First-principles data

1. NaEuAs in P6̄2m, #189: DFT (r2SCAN) atomic volume 25.8 Å3/atom
2. Li₅Cu₅Zn₆Ga₄ in I4̄, #82: DFT (r2SCAN) atomic volume 13.2 Å3/atom
3. zinc-blende InP in F-43m, at 4 GPa: DFT (r2SCAN) atomic volume 24.4 Å3/atom [observed: InP (F-43m) at ambient pressure: volume 25.03 Å³/atom (diffraction)]
4. LiAlSi in F-43m, at 2.5 GPa: DFT (LDA) atomic volume 16.0 Å3/atom [observed: LiAlSi (F-43m) at ambient pressure: volume 17.38 Å³/atom (diffraction)]
5. Cd2Ir2O7 in Fd-3m: DFT (r2SCAN) atomic volume 11.8 Å3/atom
6. WMoN in R3m, #160: DFT (LDA) atomic volume 11.7 Å3/atom
7. CaSnF₆ in R3̄, #148: r²SCAN0 atomic volume 18.0 Å3/atom
8. periclase (magnesia), -1% biaxial strain in the (110) plane: PBE+D3 (remark: doubtful) atomic volume 9.2 Å3/atom [observed: unstrained MgO (Fm-3m): volume 9.35 Å³/atom (300 K, diffraction)]
9. ordered Mg₀.₅Zn₀.₅O in R3̄m, #166, +1.5% biaxial strain in the (0001) plane: DFT-PBEsol atomic volume 9.7 Å3/atom
10. B19 MoPt, +0.75% biaxial strain in the (010) plane: MACE-MPA-0 (machine-learned potential) atomic volume 15.4 Å3/atom
11. LiI in Cmcm: DFT-PBEsol atomic volume 29.5 Å3/atom [observed: LiI (Fm-3m): volume 27.00 Å³/atom (diffraction)]
12. K₂ZrS₃ in Cmcm, #63, no spin: DFT (r2SCAN) atomic volume 29.1 Å3/atom
13. CaAlAcO4 in I4mm: DFT (r2SCAN) atomic volume 12.8 Å3/atom
14. NaLi₂NbS₄ in I4̄2m, #121: DFT (r2SCAN) atomic volume 23.4 Å3/atom
15. K₃ReH₆ in Fm3̄m, #225: DFT (r2SCAN) atomic volume 15.6 Å3/atom
16. indium in I4/mmm, #139, at 1 GPa: DFT-PBEsol atomic volume 25.1 Å3/atom [observed: In (I4/mmm) at ambient pressure: volume 26.14 Å³/atom (diffraction)]
17. CsIClF in Cm, #8: DFT (r2SCAN) atomic volume 33.6 Å3/atom
18. AuCuAl in F4̄3m, #216: SevenNet-0 (machine-learned potential) atomic volume 17.3 Å3/atom
19. NbNi₅I₂ in I4/mmm, #139: r²SCAN+rVV10 atomic volume 17.3 Å3/atom
20. manganese trifluoride in C2/m, #12: r²SCAN+U atomic volume 12.0 Å3/atom [observed: MnF3 (C2/c): volume 12.55 Å³/atom (diffraction)]
21. Na₃CuF₅ in C2/c, #15: DFT (r2SCAN) atomic volume 12.6 Å3/atom
22. ordered Hg₀.₅Cd₀.₅I₂ in Pban, #50: vdW-DF-cx atomic volume 39.9 Å3/atom
23. GeS2 in Ibam: r²SCAN+rVV10 atomic volume 25.7 Å3/atom [observed: GeS2 (I-42d): volume 22.88 Å³/atom (diffraction)]
24. SrCuSi in P6₃/mmc, #194: DFT (r2SCAN) atomic volume 22.6 Å3/atom